Calculated properties

crystal & symmetry & case & theory & remark & result & observed \\
\hline
tetragonal OsCs$_{4}$O$_{4}$ & I4/m & - & hybrid DFT (HSE06) & - & calculated min. direct gap 2.25 eV & - \\
rhombohedral Sc$_{2}$SeTe$_{2}$ & R$\bar{3}$m & +0.75% shear strain between [1-100] and [11-20] & r²SCAN+rVV10 & without LO-TO splitting & highest optical phonon frequency at Γ 271 cm-1 & - \\
monoclinic AlPd$_{2}$Ca$_{2}$ & C2/c & - & phonons alone in r²SCAN, at 300 K & - & electron mean free path λ at 300 K (r2SCAN, with any SOC correction) 18.7 nm; ρ$_{ph}$(300 K) 19.82 micro-ohm cm & - \\
orthorhombic TaAgCs$_{2}$S$_{4}$ & Fddd & at 300 K & r²SCAN+rVV10 & - & phonon thermal conductivity 0.47 W m⁻¹ K⁻¹; phonon thermal conductivity of the isotopically pure crystal 0.47 W m⁻¹ K⁻¹; κ$_{lat}$ (grain size 100 nm) 0.41 W m⁻¹ K⁻¹; lattice component of thermal diffusivity 0.39 mm²/s; volumetric specific heat at constant volume 1.21 MJ/(m³ K); anharmonic linewidth/frequency (heat-capacity-weighted, %) 6.3 & - \\
triclinic V$_{2}$O$_{3}$F$_{3}$ & P1 & - & r²SCAN+U & - & E above hull 21 meV atom⁻¹; mass per unit volume 3.46 g/cm^3 & - \\
monoclinic TaInI$_{6}$ & C2/m & - & r²SCAN+rVV10 & - & orbital-resolved DOS at E$_{F}$ for In 5s (eV⁻¹ per In atom) 0.025; orbital-resolved DOS at E$_{F}$ for In 5p (eV⁻¹ per In atom) 0.012; orbital-resolved DOS at E$_{F}$ for Ta 5d (eV⁻¹ per Ta atom) 0.21; orbital-resolved DOS at E$_{F}$ for I 5p (eV⁻¹ per I atom) 0.013 & - \\
monoclinic ordered Si$_{0.5}$Ge$_{0.125}$Sn$_{0.375}$ & P2 & +1.2% uniaxial strain along [001] & HSE12s & doubtful & calculated E$_{g}$ 0.21 eV & - \\
tetragonal Sn$_{2}$Ru$_{2}$LaB & P4/mmm & 119Sn Mössbauer spectrum & DFT (r2SCAN) & - & Sn Mössbauer shift δ (w.r.t. CaSnO$_{3}$ or SnO$_{2}$) 1.65 mm/s; ΔE$_{Q}$(Sn) -0.68 mm/s; principal component of the electric field gradient at the tin site 8.16 ×10²¹ V/m²; η$_{Q}$(Sn) 0.00 & - \\
SiB6 & Pm-3m & - & rev-vdW-DF2 & - & cell length a 4.130 Å & a = 4.13 Å (diffraction) \\
hexagonal Al$_{5}$Ta & P6$_{3}$22 & - & DFT (r2SCAN) & - & principal component of the electric field gradient at the tantalum site 9.98 ×10²¹ V/m²; η$_{Q}$(Ta) 0.00; Ta NQCC (absolute value) 765 MHz; highest nuclear quadrupole resonance frequency of tantalum 164 MHz & - \\
monoclinic UKOS$_{2}$ & P2$_{1}$/m & - & r²SCAN+rVV10 & - & atomic volume 24.8 Å3/atom & - \\
orthorhombic RuY$_{3}$O$_{7}$ & C222$_{1}$ & - & DFT (r2SCAN) & - & single-axis rms displacement u$_{rms}$ (Y, 298 K) 0.073 Å; single-axis rms displacement u$_{rms}$ (Ru, 298 K) 0.055 Å; single-axis rms displacement u$_{rms}$ (O, 298 K) 0.087 Å & - \\